Calculated properties

[HSE06 hybrid DFT] 2H-WSe2, P_Se-V_W pair (remark: P_Se–v_W(0) can rearrange into a lower defect; P_Se–v_W can rearrange into a lower defect; another spin is within 0.1 eV): total magnetization for charge state q = 0 = 1 μB
[DFT (PBEsol)] Mg4Sc5Ni (P4/mmm) (remark: without LO-TO splitting): highest-frequency Γ mode without LO–TO splitting = 267 1/cm
[r²SCAN+U] BaCaNiF7 (P21/c): largest sphere-integrated spin magnetic moment = 2.19 μB, energy of the lowest competing magnetic order relative to the lowest altermagnetic order = -0.7 meV per magnetic atom
[r2SCAN meta-GGA] Fe2CoGe (P4/mmm): ΔHf = -0.05 eV per atom
[r²SCAN+U] MgFeSi2O6 (C2/c): volume = 11.1 A^3/atom
[r2SCAN meta-GGA] CaSeO3 (Pnma): rms displacement of O along the a axis at 298 K = 0.113 Å, root mean square displacement (RMSD) of O along the crystallographic b axis at 298 K = 0.103 Å, rms displacement of O along c at 298 K = 0.099 Å
[GFN1-xTB (tight binding)] In3AlP2As2 (P3m1): volume = 25.4 A^3/atom
[evGW0@r²SCAN] InAl3P3As (Pm): computed bandgap energy = 2.34 eV
[r²SCAN+rVV10 with HSE06 band edges] Cd4Te3S (Pmn21), V_Te defect, site 2a at 0 0.16 0.62, in the growth that favours it most (remark: further charges may be stable): formation energy at the VBM for charge state +2 = -0.06 eV, formation energy at the VBM for charge state +1 = 1.25 eV, formation energy at the VBM for charge state 0 = 1.68 eV
[r2SCAN meta-GGA] rocksalt PbSe (Fm-3m), -2.4% biaxial strain in the (110) plane (remark: without LO-TO splitting): highest-frequency Γ mode without LO–TO splitting = 67 1/cm [measured: unstrained PbSe (NaCl type, Fm-3m): zone-centre TO phonon 44 cm⁻¹ (77 K)]
[r2SCAN meta-GGA] YPd2Au8 (C2/m): computed bandgap energy = 0.00 eV
[r2SCAN meta-GGA] ZnIn2GeN4 (I-42m): static εr = 12.4
[r2SCAN meta-GGA] hexagonal La2O3, interstitial H (H_i) diffusion, charge state +1: ΔEm for migration in the (0 0 1) plane = 0.45 eV, upper-bound migration barrier for 3D percolation = 0.63 eV
[DFT (PBEsol)] RuNbO4 (I41md) (remark: the magnetic order is undecided): maximum local magnetic moment = 0.34 μB, magnetization = 0.12 T, magnitude of the spin polarisation of the Fermi-level density of states = 34 %, energy gain of the FM state over the most stable alternative spin configuration = 2 meV per magnetic atom
[HSE06 hybrid DFT] GeIBr (P3m1): computed bandgap energy = 2.81 eV
[r²SCAN+rVV10] Al2TeSeCl2 (Cm): occupation n_3p per Al atom = 1.6, occupation n_5s per Te atom = 1.7, VBM-referenced center of mass of the occupied Te 5s partial DOS = -9.93 eV, occupation n_5p per Te atom = 4.3, VBM-referenced center of mass of the occupied Te 5p partial DOS = -1.60 eV, occupation n_4p per Se atom = 4.5
[HSE06+SOC] TiS3 (P21/m): intrinsic σ/τ along the most conductive axis at 600 K = 0.00031 ×10¹⁸ per Ω m s, intrinsic σ/τ along the most conductive axis at 900 K = 0.020 ×10¹⁸ per Ω m s, undoped electrical conductivity over relaxation time along the second principal axis at 600 K = 0.00027 ×10¹⁸ per Ω m s, undoped electrical conductivity over relaxation time along the second principal axis at 900 K = 0.014 ×10¹⁸ per Ω m s, electrical conductivity divided by relaxation time (undoped, third-best conducting axis, 600 K) = 2.2e-05 ×10¹⁸ per Ω m s, electrical conductivity divided by relaxation time (undoped, third-best conducting axis, 900 K) = 0.0011 ×10¹⁸ per Ω m s
[DFT (PBEsol)] PbBi2HfO6 (R3): volume = 15.5 A^3/atom
[SCAN+rVV10] β-ZrNBr: volume = 18.7 A^3/atom [measured: ZrNBr (Pmmn): volume 21.37 Å³/atom (diffraction)]
[r²SCAN+D3(BJ)-ATM] double perovskite Sr2AlTaO6: lowest zone-center optical phonon frequency (negative if imaginary) = 44.48 1/cm, average high-frequency dielectric constant = 4.018, directionally averaged long-wavelength refractive index = 2.004, optical birefringence (extraordinary minus ordinary) = 0.000
[r²SCAN with HSE06 band edges] BeZnGe2As4 (I-42m), Al_Be defect, in the growth that favours it most: formation energy at the VBM for charge state +1 = -0.06 eV, formation energy at the VBM for charge state 0 = 0.39 eV
[r2SCAN meta-GGA] VGe2 contact to AlGaN2 (0001): γ_int = 1.78 J m⁻²
[r²SCAN+rVV10] ilmenite-type NaNbO3 (R-3), (10-14) surface: surface energy = 0.74 J m⁻²
[r2SCAN meta-GGA] TmCoGa5 (P4/mmm), V_Co (q = 0) defect, Co-rich: defect formation energy without geometry optimisation = 1.69 eV, change in total magnetization ΔM (4f moments not counted) = 0.0 μB
[r2SCAN meta-GGA] Na2YMoO4(PO4) (Ibca), (001) surface, ending in 2 O over Mo, from the bulk band edges: valence band maximum below the vacuum level = 7.89 eV
[r²SCAN+rVV10] PbS (Pnma): exfoliation energy per unit area = 29.6 meV/Å², E_exfoliation = 132 meV/atom, ionization potential (IP) of the isolated layer = 4.61 eV
[r2SCAN meta-GGA] Ga2AsP covered by a-Ta0.9Sc0.1O2.4 (remark: a learned potential made the glass; this method failed its lab check): ρ (insulator) = 6.589 g/cc, optical dielectric constant of the insulator = 3.896
[r2SCAN meta-GGA] largely disordered HfRu/a-ZrO2, interfacial oxygen 7 nm⁻² (remark: a learned potential made the glass; this method failed its lab check): metal gate effective work function = 3.817 eV
[r²SCAN+rVV10] UAsTe (P4/nmm): density of states at the Fermi level with spin-orbit coupling = 0.71 per eV per atom
[r²SCAN+U] Ba2MnTaO6 (I4/mmm) (remark: Some of its fitted couplings may be false, so none of these values can be relied on): Curie-Weiss temperature θCW = -47 K
[r2SCAN meta-GGA] Ta2WMn (Fm-3m): occupation n_5d per Ta atom = 4.0, occupied Ta 5d band centre relative to EF = -2.34 eV, occupation n_5d per W atom = 5.2, occupied W 5d band centre relative to EF = -2.14 eV, occupation n_3d per Mn atom = 5.9, occupied Mn 3d band centre relative to EF = -1.60 eV
[r2SCAN meta-GGA] D03 Fe3Ga (Fm-3m), at 4 GPa: lowest zone-center optical phonon frequency (negative if imaginary) = 190.0 1/cm